SrLaAuS3 in #11 by r²SCAN+rVV10 => electron density of states mass 0.44 m_e, effective density of conduction states at 300 K 7.3e+18 per cm³, distance to the next conduction band 0.81 eV, hole mass 0.63 m_e, hole density of states mass 1.3 m_e, effective density of valence states at 300 K 3.5e+19 per cm³
NaCu3F6 in #65 by r²SCAN+U => width of hyperbolic range 0.22 eV, mean interband ε2 from 800 to 2500 nm 0.24
SmScO3 in Pnma by HSEsol => volume 12.3 Å³ per atom [experiment: volume 12.70 Å³/atom (diffraction)]
Er5Pd2In4 in #55 by r2SCAN meta-GGA => mean Bader basin volume (Er) 17.6 Å³, mean Bader basin volume (Pd) 24.9 Å³, mean Bader basin volume (In) 30.3 Å³